r2SCAN+rVV10 run on Ti2CCl2 in R-3m finished: E_f = -1.7 eV atom⁻¹
r2SCAN shifted to the HSE06 gap run on TaNa₃F₈ in C2/c finished: real part of the refractive index for E ∥ b at 589 nm = 1.46, index of refraction at 589 nm along a principal axis tilted 45° from a = 1.48, refractive index (589 nm, 14° from c) = 1.49
r2SCANh run on chalcopyrite-type CuPN₂ finished: V/N = 10 Å³ per atom
GW (G0W0 from HSE06) run on Cd2SSe in P-4m2 finished: theoretical band gap = 2.0 eV
r2SCAN meta-GGA run on CrB-type PdZr finished: V/N = 19 Å³ per atom
r2SCAN meta-GGA run on Mo₂TaTi₂ in R3̄m finished: interband part of Im ε(ω) at a photon energy of 0.5 eV = 123, interband part of Im ε(ω) at a photon energy of 0.75 eV = 68, interband part of Im ε(ω) at a photon energy of 1 eV = 42, interband part of Im ε(ω) at a photon energy of 1.25 eV = 34, interband part of Im ε(ω) at a photon energy of 1.5 eV = 31, interband part of Im ε(ω) at a photon energy of 2 eV = 22
HSE06 hybrid DFT run on MnPt3Ga2 in P-3m1 (remark: not the ground state) finished: E_f = -0.8 eV atom⁻¹
HSE06 hybrid DFT run on CuRbF₅ in P4/mmm finished: theoretical minimum direct energy gap = 2.56 eV
r2SCAN meta-GGA run on MgRh5 in P-62m finished: electronic DOS in a window of about ±0.2 eV centered on the Fermi energy = 1.148 states/eV per atom
r2SCAN meta-GGA run on Cu₁₀Ni₂Ca in Fmmm finished: average Bader charge of Ca = 1.39 e, average Bader charge of Ni = -0.24 e, average Bader charge of Cu = -0.09 e
r2SCAN+rVV10 run on tetragonal SrTiN₂(001) on cubic ZnTe(100) finished: work of separation (WoS) = 0.934 J/m2, smallest cross-interface atomic separation = 1.95 Å, interfacial dipole energy = -2.36 eV
r2SCAN meta-GGA run on wurtzite BeSe finished: largest electro-optic tensor element r_ij = 0.45 pm/V, maximum electro-optic figure of merit n³r/ε (ε along the field) = 0.78 pm/V
r2SCAN meta-GGA run on SnCrAgS₃ in Cmcm finished: EFG V_zz (Sn) = -17.1 ×10²¹ V/m², (V_xx − V_yy)/V_zz at the Sn site = 0.00
r2SCAN+rVV10 with dielectric-dependent hybrid r2SCAN band edges run on cubic CdS(110) covered by tetragonal CdSnP₂(110) (remark: not checked against measurements) finished: valence-band edge of the film above that of the substrate = 1.29 eV, conduction-band edge of the film above that of the substrate = -0.02 eV
Boltzmann equation in r2SCAN run on Sn₂Ca₆NF in Fm3̄m finished: relative coherence contribution to the lattice thermal conductivity at 300 K (BTE, r2SCAN) = 8.42 %, max/min LTC anisotropy at 300 K (DFT-r2SCAN + BTE) = 1.00, minimum principal component of κ_ph(300 K) from the BTE at the r²SCAN level = 3.48 W/mK, average phonon linewidth-to-frequency ratio at 300 K from the Boltzmann transport equation with r2SCAN = 2.41 %, average κ_L at 300 K (BTE, r2SCAN) = 3.48 W/mK
r2SCAN meta-GGA run on Ti2MoTc3 in P4/mmm finished: intraband plasma frequency = 5.46 eV, rms electron group velocity at E_F = 4.83 ×10⁵ m/s, product of electrical resistivity ρ and carrier mean free path λ = 9.64 ×10⁻¹⁶ Ω m², ħω_p,min = 4.88 eV, maximum plasma energy ħω_p = 5.73 eV, best-axis ρλ = 9.12 ×10⁻¹⁶ Ω m²
r2SCAN+U+rVV10 run on Ca3VCl8 in R-3m finished: E_f = -2.4 eV atom⁻¹
HSE06 hybrid DFT run on melt-quenched amorphous Hf₁₈.₁₈Si₁₈.₁₈N₁₈.₁₈O₄₅.₄₅ (at.%), point defect Oᵢ, averaged over sites, E_F = E_VBM, relative to O₂ molecules (remark: this method failed its lab check in oxides; a learned potential made the glass) finished: formation energy of the +1 charge state = -1.64 eV, formation energy of the 0 charge state = -0.82 eV, formation energy of the -1 charge state = 1.18 eV, formation energy of the -2 charge state = 2.46 eV
r2SCAN+U run on trirutile-type Ta₂NiO₆ finished: E_f = -2.8 eV atom⁻¹
r2SCAN+rVV10 shifted to the HSE06 gap run on CsNH₄O in C2/m finished: static refractive index n(0) = 1.59, optical dielectric constant = 2.53, real part of the complex refractive index at 589 nm = 1.61, Δn(λ → ∞) = 0.011, Δn at 589 nm = 0.013, Abbe value = 52
r2SCAN meta-GGA run on hafnon (HfSiO₄), +0.75% strain applied along the [110] axis finished: harmonic mean of the directional hole effective masses = 2.321 m₀, E_strained − E_unstrained = 0.302 meV/atom, longitudinal stress in uniaxial tension (+) or compression (−) = 1.327 GPa
r2SCAN+rVV10 with HSE06 band edges run on Na3SiSe4 in P21/c, interstitial H finished: zero-phonon line for electron capture in charge state 0 = 1.61 eV, reorganisation energy λ for electron capture by a centre of charge 0 = 0.79 eV, mean phonon energy of the q → q − 1 electron-capture transition with q = 0 = 33 meV, Huang–Rhys factor S (lower bound, electron capture, q = 0) = 24.1, classical electron capture barrier for charge state 0 = 0.22 eV, E_em (radiative e⁻ capture, initial charge 0) = 0.83 eV
r2SCAN meta-GGA run on Ti3N2 in R-3c finished: bulk elastic modulus = 241 GPa
r2SCAN + SOC run on ScBiTeO₆ in P3̄1c, CB electrons finished: absolute Seebeck coefficient S(T = 300 K) at doping level N = 1e+18 cm⁻³ = -418 μV/K, absolute Seebeck coefficient S(T = 300 K) at doping level N = 1e+19 cm⁻³ = -228 μV/K, absolute Seebeck coefficient S(T = 300 K) at doping level N = 1e+20 cm⁻³ = -95 μV/K, absolute Seebeck coefficient S(T = 300 K) at doping level N = 1e+21 cm⁻³ = -66 μV/K
r2SCAN meta-GGA run on Sr2ZnO2Cl2 in C2/m finished: electron effective mass = 0.44 m₀
r2SCAN+U+rVV10 run on FeTlCl₃ in C2/m finished: EFG V_zz (Tl) = 5.10 ×10²¹ V/m², (V_xx − V_yy)/V_zz at the Tl site = 0.73, EFG V_zz (Fe) = 15.0 ×10²¹ V/m², (V_xx − V_yy)/V_zz at the Fe site = 0.18
r2SCAN with HSE06 band edges run on AlLa₃O₆ in Cmc2₁, point defect Hᵢ, in the growth environment that most promotes this defect finished: defect formation energy ΔH_D,q (q = +1, E_F = E_V) = -2.09 eV, defect formation energy ΔH_D,q (q = -1, E_F = E_V) = 5.11 eV
r2SCAN meta-GGA run on IrMg₆ (110) surface in Cmcm, Mg-terminated, with 2 Mg beneath finished: mean tensile surface stress (τ_11 + τ_22)/2 = 0.3 N/m
r2SCAN meta-GGA run on Al₄AuBa₂Si₃ in P4̄m2 finished: wavelength of the dip in reflectivity = 490 nm, dip reflectance = 52 %
r2SCAN meta-GGA run on Ru₄Y₅Ca in P4/mmm finished: absorption cross section per particle volume (C_abs/V) for a small sphere immersed in water, 400 to 700 nm = 22 μm²/μm³, absorption cross section per particle volume (C_abs/V) for a small sphere immersed in water, 700 to 1350 nm = 7.7 μm²/μm³
r2SCAN+U run on barysilite (MnPb₈Si₆O₂₁) finished: V/N = 15 Å³ per atom [experimental value: volume = 14.84 Å³/atom (diffraction)]
revTPSS run on Nd3Zn4Si4 in Immm, interstitial N (remark: 4f moments left out) finished: total magnetic moment of the cell with one extra N atom relative to the pristine cell = 0.00 μB